Simulation summary

Task: estimate the r²SCAN result for Cu5Zn8 [I-43m].
Answer: phonon energy ħω below which 50% of the resistivity ρ(77 K) arises 11 meV

Task: estimate the Stillinger-Weber (force field) result for Cd3Se4TeZn2 [Cm].
Answer: mean atomic volume 26.7 Å³ per atom

Q: What does HSE give for AsCu3S3Se [Cm]?
A: The computed direct gap Eg^dir is 0.59 eV, the bandgap calculated with spin–orbit coupling (SOC) is 0.39 eV and the computed smallest direct gap including spin–orbit coupling (SOC) is 0.58 eV.

Q: What does r2SCAN shifted to the HSE06 gap give for F3Nb2O2 [C2/c]?
A: The computed optical absorption onset relative to Eg is 0.40 eV, the optical absorption edge at 10 μm⁻¹ (direct transitions only) is 1.55 eV and the photovoltaic efficiency limit of a 0.5 μm film from direct optical transitions is 21.3 %.

Q: What does GGA-PBEsol give for Ni2TiIn [Fm-3m]?
A: The line resistivity at 8 nm linewidth and 300 K (square cross-section) is 69.7 micro-ohm cm.

Q: What does r2SCAN+rVV10 give for CaCs2P2Yb [P-4m2]?
A: The maximum ρλ over the transport axes is 671 ×10⁻¹⁶ Ω m².

Q: What does HSE give for OTi [Cm]?
A: The computed Eg is 0.00 eV.

Q: What does HSE give for an Al-for-Pb substitution (site 2 of 2) in CdPb4Te5 [C2/m] (1 in every 12 substituted)?
A: The computed largest gap near EF is 0.478 eV and the computed highest occupied to lowest unoccupied eigenvalue gap is 0.000 eV.

Q: What does r²SCAN give for Ag6GaZn [P-1]?
A: The Vzz at the Zn nucleus is 5.71 ×10²¹ V/m², the EFG asymmetry parameter η at the Zn site is 0.02, the magnitude of the Zn quadrupole coupling constant is 16.8 MHz, the highest nuclear quadrupole resonance frequency of zinc is 5.05 MHz, the Vzz at the Ga nucleus is 8.70 ×10²¹ V/m² and the EFG asymmetry parameter η at the Ga site is 0.03.

Q: What does r2SCAN+rVV10 with HSE06 band edges give for a Hg-on-Cd antisite in ordered Hg0.25Cd0.75Te [P-43m] (optimal growth conditions for forming the defect)?
A: The defect formation energy at mid-gap is 0.00 eV.

Task: estimate the HSE result for the (0 1 0) face of Al2GaN3 [Cc] (14.1 Å slab).
Answer: computed Eg 3.74 eV
In the lab, Al2GaN3 (alloy, P63mc) shows a band gap of 4.87 eV (film, optical transmittance and reflectance).

Q: What does r²SCAN give for CoPtTiZn [F-43m]?
A: The unscreened Drude plasma energy is 3.36 eV, the ħω of the lowest plasmon is 14.58 eV, the solar energy absorption of an opaque layer is 47 %, the visible light transmission (VLT) through a 10 nm film is 16 % and the mean interband ε″ (800–2500 nm) is 22.

Q: What does r²SCAN give for RuTa5W4 [P4/mmm]?
A: The plasma frequency is 5.67 eV, the root mean square (RMS) electron velocity on the Fermi surface is 6.51 ×10⁵ m/s, the product of resistivity and mean free path is 11.2 ×10⁻¹⁶ Ω m², the ωp,min is 4.48 eV, the maximum plasma energy ħω_p is 6.18 eV and the ρ × λ (best axis) is 9.45 ×10⁻¹⁶ Ω m².

Task: estimate the r²SCAN result for the (0 0 1) face of CaGeO8P2 [C2/m] (outermost layer a half layer of Ca, subsurface O).
Answer: offset of the empty surface band minimum below the bulk CBM 0.60 eV and direction-averaged surface stress (tensile positive) -0.4 N/m

Q: What does r²SCAN give for KNaTeBr6 [P312] (+1% uniaxial strain along [11-20], other dimensions held)?
A: The lowest Γ-point phonon frequency excluding acoustic modes (imaginary reported as negative) is 11.77 cm-1, the relative permittivity εr (electronic contribution, averaged over directions) is 3.320 and the directionally averaged long-wavelength refractive index is 1.822.

Q: What does r²SCAN give for the (1 1 1) face of B2 AuMg (outermost layer a half layer of Au, subsurface Mg)?
A: The surface energy γ is 1.06 J/m^2.